{"compound": "In2Pd6B", "space_group": "Fm-3m, no. 225", "method": "r2SCAN meta-GGA", "volume [Å³ per atom]": 15.1}
{"compound": "ZnTiNb2O8", "space_group": "C2/c", "method": "r2SCAN+rVV10", "volume [Å³ per atom]": 10.9}
{"compound": "V2CoIrSi2", "space_group": "Pm", "method": "r2SCAN meta-GGA", "volume [Å³ per atom]": 14.3}
{"compound": "CuNb4Si", "space_group": "P4/mcc, no. 124", "method": "r2SCAN meta-GGA", "volume [Å³ per atom]": 16.2}
{"compound": "alpha-VBiPbO5", "method": "r2SCAN meta-GGA", "volume [Å³ per atom]": 16.2}
{"compound": "Li3Y3TiS8", "space_group": "R-3m", "method": "r2SCAN meta-GGA", "volume [Å³ per atom]": 20.9}
{"compound": "SrCeCu2Si2", "space_group": "P-3m1", "method": "r2SCAN meta-GGA", "volume [Å³ per atom]": 20.9}
{"compound": "FeGa3", "space_group": "P42/mnm", "measured": "volume = 16.12 Å³/atom (diffraction)", "method": "PET-OMAD-S (machine-learned potential)", "volume [Å³ per atom]": 15.4}